First-principles data

1. C14H21NO3 [P21]: r2SCAN+SOC spin splitting of the valence band 0.00 meV, conduction-electron spin splitting 0.00 meV
2. Im-3m Ta(110) on P-31m CdAs2O6(10-12): r2SCAN+rVV10 with HSE06 band edges (remark: this method failed a lab check: a barrier's change between two metals on one substrate) ΦBn 0.367 eV, ΦBp 3.85 eV
3. La2PdSn8 [P4/mmm]: r2SCAN meta-GGA R at λ = 450 nm 63 %, R at λ = 550 nm 71 %, R at λ = 633 nm 71 %, R at λ = 650 nm 73 %
4. B6C [R-3m, no. 166]: r2SCAN meta-GGA u_rms,∥c(B, 298 K) 0.061 angstrom, √⟨u_⊥c²⟩ of B at 298 K 0.058 angstrom, u_rms,∥c(C, 298 K) 0.063 angstrom, √⟨u_⊥c²⟩ of C at 298 K 0.052 angstrom
5. cubic scandium dodecaboride (100) surface, terminated by ScB4 over 4 B: r2SCAN meta-GGA work function φ 4.1 eV
6. HgZnSSe [R3m, no. 160], -3% equibiaxial strain in (0001): DFT (PBEsol) (remark: without LO-TO splitting) maximum zone-center phonon frequency (no LO-TO splitting) 281 cm-1
7. AgV3O8 [P-3m1, no. 164]: r2SCAN meta-GGA calculated min. direct gap 1.06 eV
8. YInAl2N4 [I-4, no. 82], +4.5% equibiaxial strain in (001): DFT (PBEsol) calculated Eg^dir 1.780 eV
9. Ag2MgZr2F14 [C2/m, no. 12]: r2SCAN meta-GGA effective mass of electrons 4.80 m_0
10. lanthanum nickel carbide [Cc, no. 9]: r2SCAN meta-GGA real part of the dielectric function at 633 nm 9.7, imaginary part of the dielectric function at 633 nm 16
11. MoP2O7 [P21/c, no. 14]: r2SCAN+U single-crystal elastic constant C44 86.5 GPa, single-crystal elastic constant C55 28.4 GPa, single-crystal elastic constant C66 56.4 GPa, single-crystal elastic constant C15 0.9 GPa, single-crystal elastic constant C25 -17.2 GPa, single-crystal elastic constant C35 17.3 GPa
12. ErMoO4Cl [C2/m, no. 12], Zr dopant on an Er site: r2SCAN with HSE06 band edges (remark: further charges may be stable) number of unpaired spins in the +1 charge state (4f electrons not counted) 0.00, number of unpaired spins in the 0 charge state (4f electrons not counted) 1
13. ordered VSi0.5Ge0.5 [Pmmm, no. 47], at the lattice parameters of Ti2SiGe: DFT (PBEsol) DOS near EF (about ±0.2 eV) 0.930 states/eV per atom, Fermi-surface average of vF 3.754 10⁵ m/s
14. MgCdTe2 [Cm], N on Te's site, site 2a at 0.81 0 0.93: HSE06 hybrid DFT (remark: further charges may be stable) trap level Et − Ev (1+/1-) 0.25 eV, trap depth Ec − Et (1+/1-) 2.14 eV
15. GaSn3Sb (11-1) surface [C2/m, no. 12]: r2SCAN+rVV10 work function φ 4.4 eV
16. CuAg3Zn2Si2S8 [P1, no. 1], -2% [010] uniaxial strain: DFT (PBEsol) atomic volume 19 A^3/atom
17. SiYZrOx glass (Si:Y:Zr = 57:27:16): r2SCAN+rVV10 (remark: a learned potential made the glass) average O Born effective charge Z* -1.95 e, average Si Born effective charge Z* 3.32 e, average Y Born effective charge Z* 3.70 e, average Zr Born effective charge Z* 4.67 e
18. Ta2Pd3Se8 [Pbam, no. 55]: HSE06 hybrid DFT calculated min. direct gap 1.30 eV, calculated Eg^SOC 1.23 eV, calculated minimum direct band gap with spin-orbit coupling 1.28 eV
19. Ti4CoCu8Al3 [P4/mmm, no. 123], +0.8% equibiaxial strain in (001): EAM (force field) (remark: doubtful: it relaxed to a cell whose proportions differ from the given one's by over 8%) atomic volume 14 A^3/atom
20. Sc2Co [I4/mcm, no. 140]: MS-B86bl atomic volume 19 A^3/atom; vs expt.: volume 19.04 Å³/atom (diffraction)
21. Y2Ru3Ir [R-3m, no. 166]: r2SCAN meta-GGA magnetic moment 0.0 μB per atom
22. ruthenium monoboride [P-6m2, no. 187], iron dissolved at low concentration: DFT (PBEsol) Fe solution enthalpy 0.19 eV, solution enthalpy ΔH_sol of Fe at the solid solubility limit 0.67 eV, change in crystal volume on incorporating a single iron impurity -3.4 Å^3
23. corundum-type Mg4Ta2O9 [P-3c1], +1.5% biaxial strain in the (0001) plane: r2SCAN meta-GGA strain energy 5.118 meV atom⁻¹, mean in-plane stress σ∥ (positive = tensile) 5.335 GPa
24. CsK3Tl2Cl6 [C2/m, no. 12]: r2SCAN+rVV10 shifted to the HSE06 gap principal index of refraction at λ = 589 nm with vibration direction 49° from c 1.76, n (E ∥ b, λ = 589 nm) 1.76, refractive index at 589 nm in a direction 34° from the a axis 1.77
25. UO3 [P4/mbm]: HSE06 hybrid DFT atomic volume 18 A^3/atom; vs expt.: UO3 (Pm-3m): volume 17.82 Å³/atom (diffraction)
26. Al on an AlAs (110) substrate: r2SCAN meta-GGA energy per unit interface area 1.11 J/m²
27. MgCd2BeS4 [Pmn21, no. 31]: HSE06 hybrid DFT calculated min. direct gap 3.26 eV, calculated Eg^SOC 3.26 eV, crystal density 3.73 g/cm3, decomposition energy ΔEd (compound minus competing phases) 37 meV atom⁻¹
28. AgIn5Se4S4 [P-42m, no. 111]: r2SCAN+rVV10 density of states effective mass for electrons 0.16 m_0, conduction-band effective DOS at 300 K 1.6e+18 cm^-3, E_CB2 − E_CB1 1.44 eV, hole effective mass 1.2 m_0, hole density-of-states effective mass 4.7 m_0, valence-band effective DOS at 300 K 2.5e+20 cm^-3
29. M-niobium pentoxide (110) surface [I4/mmm, no. 139], terminated by 4 O over 3 O: r2SCAN meta-GGA direction-averaged surface stress (tensile positive) 3.5 N/m
30. La5Au2 [C2/c], (001) surface, ending in La over Au: r2SCAN meta-GGA direction-averaged surface stress (tensile positive) 1.0 N/m
31. lead sesquioxide [R-3, no. 148], n-type carriers: HSE06+SOC thermopower at 300 K for a doping level of 1e+18 cm⁻³ -537 μV/K, thermopower at 300 K for a doping level of 1e+19 cm⁻³ -340 μV/K, thermopower at 300 K for a doping level of 1e+20 cm⁻³ -154 μV/K, thermopower at 300 K for a doping level of 1e+21 cm⁻³ -37 μV/K
32. TaReIrAl [F-43m, no. 216]: r2SCAN meta-GGA G-modulus 147 GPa, E 374 GPa